Task: estimate the r2SCAN+U shifted to the HSE06 gap result for monoclinic Ni₃Mn₃Te₂O₁₆ in Cm, #8.
Answer: computed onset above band gap 0.72 eV, onset of direct absorption at 10 per μm 2.70 eV, direct absorption at 589 nm 0.94 per μm and efficiency of an ideal solar cell 0.5 μm thick by direct absorption 13.1 %

Q: What does r2SCAN+rVV10 shifted to the HSE06 gap give for rhombohedral Rb₃Ho₃PaS₈ in R-3m, #166?
A: The refractive index at long wavelengths is 2.09, the electronic permittivity is 4.35, the refractive index at 589 nm is 2.22, the birefringence at long wavelengths is 0.124, the birefringence at 589 nm is 0.229 and the onset of direct absorption at 1 per μm is 2.07 eV.

Task: estimate the HSE06 hybrid DFT result for trigonal PuCuZnP₂ in P3m1, #156.
Answer: computed least direct gap 0.63 eV

Task: estimate the r2SCAN+rVV10 result for rhombohedral tantalum diselenide in R-3m, #166.
Answer: states at Fermi level with spin-orbit coupling 0.55 per eV per atom

Q: What does r2SCAN meta-GGA give for hexagonal Y₃CoGa₃Si₂ in P-62m, #189?
A: The mean Bader charge (Y) is 1.57 e, the mean Bader charge (Co) is -0.82 e, the mean Bader charge (Ga) is -0.28 e and the mean Bader charge (Si) is -1.53 e.

Q: What does optB88-vdW give for monoclinic hafnium triselenide in P2₁/m, #11 (under +2.25% shear between [100] and [010])?
A: The lowest optical phonon at the zone centre (negative if imaginary) is 45.68 cm⁻¹.

Task: estimate the r2SCAN meta-GGA result for tetragonal YPd₆Zn in P4/mmm, #123.
Answer: unscreened plasma energy of free electrons 4.18 eV, least unscreened plasma energy over polarisations 4.07 eV, lowest plasmon 9.58 eV, sunlight absorbed by an opaque piece 42 %, daylight through a 10 nm film 21 % and width of hyperbolic range 0.00 eV

Q: What does vdW-DF2 give for Mn2MoWPt2Ni2 in Fmmm (remark: doubtful)?
A: The net magnetic moment is 0.25 μB/atom.

Task: estimate the PBEsol+DMFT at 600 K with a fixed double counting result for Pd8InBi2 in Immm.
Answer: magnetic ions' share of the states at the poorer edge of the gap by DMFT, taken as 0 if there is no gap or a wide band sets it 0.00 %

Task: estimate the r2SCAN meta-GGA result for rhombohedral TiVN₂ in R-3m, #166.
Answer: formation energy -1.62 eV/atom

Q: What does r2SCAN+U+rVV10 give for monoclinic NaBiMn₂Cl₈ in P2/m, #10?
A: The energy above hull is 25 meV/atom, the density is 3.52 g/cm³ and the formation energy with spin-orbit coupling is -1.488 eV/atom.

Q: What does HSE06 hybrid DFT give for monoclinic RbMgMnCl₆ in C2, #5?
A: The computed least direct gap is 1.90 eV.

Q: What does DFT (PBEsol) give for the (110) face of cubic MnRhCoZn in F-43m, #216 (film thickness 4.1 Å)?
A: The mean distance to the nearest neighbour is 2.473 Å, the distance between the film's outermost nuclei is 2.652 Å and the shortest distance between two atoms is 2.433 Å.

Q: What does r2SCAN meta-GGA give for hexagonal SmPdIn in P-62m, #189?
A: The shear modulus is 25 GPa and the Young's modulus is 67 GPa.

Q: What does r2SCAN meta-GGA give for orthorhombic RbTiWO₅F in Ima2, #46?
A: The density is 5.10 g/cm³, the energy above competing phases is 31 meV/atom and the cohesive energy is 5.98 eV/atom.

Q: What does DFT-LDA give for Cu3Al in I4/mmm?
A: The lowest optical phonon at the zone centre (negative if imaginary) is 166.3 cm⁻¹.

Q: What does SOGGA11 give for cubic Tl₃TaTe₄ in I-43m, #217?
A: The computed smallest direct gap is 2.296 eV.

Task: estimate the r2SCAN meta-GGA result for Zn4B6O13 in I-43m.
Answer: gap slope with pressure 24.8 meV/GPa, computed gap slope with log volume -5.00 eV, computed least direct gap slope with log volume -4.81 eV and hydrostatic bulk modulus 201 GPa
Experiment gives it a bulk modulus of 196 GPa (from ultrasonic elastic constants).

Q: What does r2SCAN+rVV10 with HSE06 band edges give for a Th monovacancy in monoclinic K₂ThSeS₂ in C2/m, #12 (defect formation energy minimized over growth conditions) (remark: further charges may be stable)?
A: The formation energy with Fermi level at valence band top (charge +4) is 0.70 eV, the formation energy with Fermi level at valence band top (charge +3) is 1.09 eV, the formation energy with Fermi level at valence band top (charge +2) is 1.07 eV, the formation energy with Fermi level at valence band top (charge +1) is 2.40 eV, the formation energy with Fermi level at valence band top (charge 0) is 3.48 eV and the formation energy with Fermi level at valence band top (charge -2) is 7.12 eV.

Q: What does DFT (PBEsol) give for orthorhombic hafnium(IV) nitride in Imma, #74?
A: The density is 10.75 g/cm³ and the energy above competing phases is 40 meV/atom.
In the lab, Hf3N4 (cubic (c-Hf3N4), I-43d) shows a density of 13.06 g/cm³.

Q: What does r2SCAN+U+rVV10 give for monoclinic Ba₂VCl₆ in P2₁/c, #14?
A: The computed least direct gap is 3.45 eV.

Q: What does r2SCAN meta-GGA give for the (210) surface of TiAuIn in F-43m?
A: The work function is 4.14 eV.

Q: What does r2SCAN meta-GGA give for orthorhombic Hf₂Co₂Ga in Immm, #71?
A: The shear modulus is 62.4 GPa, the Young's modulus is 165 GPa, the Poisson ratio is 0.32, the density is 11.6 g/cm³, the hydrostatic bulk modulus is 156 GPa and the universal anisotropy index is 0.42.

Q: What does r2SCAN meta-GGA give for orthorhombic trinickel boride in Pnma, #62?
A: The plasma energy is 3.6 eV, the root mean square Fermi speed is 0.27 ×10⁶ m/s, the states of both spins at Fermi level is 0.63 per eV per atom, the electron phonon coupling lambda is 0.20, the transport electron phonon coupling is 0.20 and the phonon energy below which half of the transport coupling lies is 22 meV.